Calculated properties

## C5H8BrIN2OS (space group P-1, no. 2)
rVV10 results
average volume per atom: 13 Å³ per atom
measured: volume = 13.41 Å³/atom (294 K, diffraction)

## (011) Sc4GeS2 surface (space group Cmcm, no. 63)
r2SCAN meta-GGA results
surface energy: 1.1 J m-2

## (211) RhGa8 surface (space group I4/mcm, no. 140)
r2SCAN meta-GGA results
surface energy: 0.8 J m-2

## InSbS (space group Cm, no. 8)
r2SCAN+rVV10 and r2SCAN results
⟨ħω_LO⟩: 25 meV

## Ni4Pt5 (space group I4/mmm, no. 139)
r2SCAN meta-GGA results
elastic shear modulus: 91 GPa
E-modulus: 241 GPa

## Zn2Ni3SbO8 (space group R-3m)
r2SCAN+U results
average volume per atom: 11 Å³ per atom

## RuO3 (ruthenium(VI) oxide) (space group P6322, no. 182)
r2SCAN meta-GGA results
Re(ε) at 633 nm: -5.0
imaginary part of the dielectric function at 633 nm: 12

## Hf2N (dihafnium nitride) (space group P-3m1, no. 164)
r2SCAN meta-GGA results
elastic shear modulus: 112 GPa
E-modulus: 280 GPa
Poisson's ratio σ: 0.25
D_calc: 13.2 g cm⁻³
bulk modulus (K): 189 GPa
universal anisotropic index: 0.85